optB86b-vdW gives rutile osmium(IV) oxide a volume of 10.7 Å³/atom. Experimentally, it has a volume of 10.75 Å³/atom (diffraction).
vdW-DF-C09 predicts that rutile SnO2 (P42/mnm) (+0.75% biaxial strain in the (100) plane) has an energy relative to the unstrained cell of 0.777 meV/atom and a mean in-plane stress, positive in tension of 1.469 GPa.
r2SCAN+rVV10 gives the (10-10) surface of Sc2GeN (P63/mmc) a surface energy of 1.47 J/m2.
r2SCAN with HSE06 band edges gives a Va$_\text{N}$ center in InAl$_{3}$N$_{4}$ (Cm) (Wyckoff position 2a at (0.42, 0, 0.73), chemical potentials set by the host's decomposition phases) (remark: further charges may be stable) a formation energy with Fermi level at valence band top (charge +3) of -0.16 eV, a formation energy with Fermi level at valence band top (charge +2) of -0.45 eV, a formation energy with Fermi level at valence band top (charge +1) of -0.32 eV and a formation energy with Fermi level at valence band top (charge 0) of 3.14 eV.
r2SCAN meta-GGA gives the (11$\bar{2}$1) RbAu$_{5}$ surface (P6/mmm) (half a layer of Au termination above RbAu$_{4}$) a work function of 3.88 eV.
optB88-vdW predicts that AgScZr$_{2}$ (Pmm2) (remark: doubtful: it includes the strain energy of another functional's geometry) has an energy of formation of -0.12 eV/atom.
HSE06 hybrid DFT gives AlNOF$_{4}$ (Pbcm) a computed band gap of 4.82 eV.
r2SCAN+rVV10 gives Ti$_{3}$SbS$_{8}$ (R$\bar{3}$m) a layer thickness between outermost nuclei of 2.82 Å, a layer strain when freed of 0.0 %, a layer spacing in the crystal of 5.89 Å and a shortest contact between layers of 3.64 Å.
evGW0 gives MgSnP2 (I-42d) a computed band gap of 2.38 eV.
r2SCAN meta-GGA gives CsKBr$_{2}$ (Fm$\bar{3}$m) a volume of 36.6 Å³/atom.
r2SCAN meta-GGA gives ZrRuAl2 (P4/mmm) a mean interband ε2 from 800 to 2500 nm of 17.
r2SCAN+rVV10 predicts that K3NbBr2Cl6 (C2/m) has a mean Bader basin volume (K) of 22.6 Å³, a mean Bader basin volume (Nb) of 10.7 Å³, a mean Bader basin volume (Br) of 50.3 Å³ and a mean Bader basin volume (Cl) of 30.9 Å³.
DFT-LDA gives rhombohedral Bi2Se3 (R-3m) a volume of 27.2 Å³/atom. Experimentally, it has a volume of 28.38 Å³/atom (diffraction).
r2SCAN+U gives CaNiAs$_{2}$O$_{7}$ (P2$_{1}$/c) a quadrupole coupling size (Ni) of 31.0 MHz and a highest NQR line (Ni) of 15.5 MHz.
HSE06 hybrid DFT predicts that CuCo$_{2}$Al$_{3}$ (I4/mmm) has a density of states within about 0.4 eV of the Fermi level of 0.307 states/eV per atom.
r2SCAN+rVV10 with HSE06 band edges gives a Va$_\text{Te}$ center in HgZn$_{3}$Te$_{4}$ (Pmn2$_{1}$) (2a site at (0, 0.16, 0.39)) (remark: further charges may be stable) a transition level above valence band (+2/0) of 0.18 eV, a transition level below conduction band (+2/0) of 1.46 eV, a transition level above valence band (0/-2) of 1.37 eV and a transition level below conduction band (0/-2) of 0.27 eV.
r2SCAN meta-GGA predicts that amorphous Si71B20Al9 oxynitride with 20% N (remark: a learned potential made the glass) has a static dielectric constant of 4.681.
r2SCAN+rVV10 gives RaThP$_{2}$ (R$\bar{3}$m) a field gradient Vzz (Ra) of -23.4 ×10²¹ V/m², a field gradient's asymmetry (Ra) of 0.00, a field gradient Vzz (Th) of 10.9 ×10²¹ V/m², a field gradient's asymmetry (Th) of 0.00, a quadrupole coupling size (Th) of 819 MHz and a highest NQR line (Th) of 246 MHz.
r2SCAN meta-GGA gives Ca$_{3}$MgAu$_{2}$ (Immm) a computed band gap of 0.00 eV.
r2SCAN meta-GGA gives Mg2Au4Al3 (Cmce) an interband ε2 (3 eV) of 13 and an interband ε2 (5 eV) of 3.8.
r2SCAN with the coupling to phonons gives CuNb$_{2}$CS$_{2}$ (P3m1) a Sommerfeld coefficient γ in r2SCAN, with any correction for spin-orbit coupling of 5.77 mJ/(mol K²).
r2SCAN+rVV10 gives FrLiCdS$_{2}$ (I$\bar{4}$m2) an energy above hull of 0.0 meV/atom, a density of 5.21 g/cm³ and a formation energy with spin-orbit coupling of -1.255 eV/atom.
r2SCAN meta-GGA predicts that Ce$_{2}$TaMoN$_{6}$ (P2$_{1}$/c) has a volume of 12.4 Å³/atom.
r2SCAN, from the optical spectrum gives rutile ruthenium oxide a plasma energy of the free electrons of 3.47 eV. Experiment gives it a plasma energy of 5.22 eV (Drude term of Drude-Lorentz fit, bulk).
r2SCAN meta-GGA predicts that Sc$_{3}$CuAl (Cmcm) has a magnetisation of 0.17 T and a spin polarisation at Fermi level of 23 %.
r2SCAN+rVV10 with HSE06 band edges gives interstitial V in V2O5 (C2/m) (remark: further charges may be stable) a transition level above valence band (+5/+3) of 1.75 eV, a transition level below conduction band (+5/+3) of 1.39 eV, a transition level above valence band (+3/+2) of 1.97 eV and a transition level below conduction band (+3/+2) of 1.17 eV.
r2SCAN+rVV10 gives In$_{3}$GaSb$_{4}$ (P$\bar{4}$3m) a volume of 33.0 Å³/atom.
HSE06 hybrid DFT predicts that KVF$_{2}$Cl$_{2}$ (P4/mmm) has a largest spin moment on one atom of 1.862 μB.
r2SCAN with spin–orbit coupling gives Hg$_{2}$CdTe$_{3}$ (Cc) (remark: The undoped crystal's own electrons and holes change the coefficient by 10 μV/K or more up to 10¹⁹ per cm³ at 300 K, up to 10¹⁹ at 600 K and up to 10²⁰ at 900 K, and the second set's often at heavier doping and lower temperature too. Those values, of which some even have their sign reversed, hang on the gap, and on giving electrons and holes the same relaxation time. r2SCAN can close a real gap. HSE06 gives these bands a gap of 0.18 eV) a undoped conductivity over relaxation time (best conducting, 300 K) of 0.47 ×10¹⁸ per Ω m s, a undoped conductivity over relaxation time (best conducting, 600 K) of 1.2 ×10¹⁸ per Ω m s, a undoped conductivity over relaxation time (best conducting, 900 K) of 2.3 ×10¹⁸ per Ω m s, a undoped conductivity over relaxation time (second, 300 K) of 0.47 ×10¹⁸ per Ω m s, a undoped conductivity over relaxation time (second, 600 K) of 1.2 ×10¹⁸ per Ω m s and a undoped conductivity over relaxation time (second, 900 K) of 2.2 ×10¹⁸ per Ω m s.
r2SCAN meta-GGA predicts that Ni2Rh7 (P-31m) has a plasma frequency of 4.38 eV, a rms Fermi velocity of 2.81 ×10⁵ m/s, a resistivity times mean free path of 8.10 ×10⁻¹⁶ Ω m², a lowest plasma frequency of 3.34 eV, a highest plasma frequency of 4.82 eV and a resistivity times mean free path along best axis of 7.05 ×10⁻¹⁶ Ω m².
r2SCAN meta-GGA predicts that UCo$_{4}$B (P6/mmm) has a shear modulus of 81.7 GPa, a Young's modulus of 213 GPa, a Poisson ratio of 0.30, a density of 11.2 g/cm³, a hydrostatic bulk modulus of 179 GPa and a universal anisotropy index of 0.05.
r2SCAN meta-GGA gives La$_{2}$CuIn (P4/mmm) a permittivity at 633 nm (ε1) of -1.5 and a permittivity at 633 nm (ε2) of 23.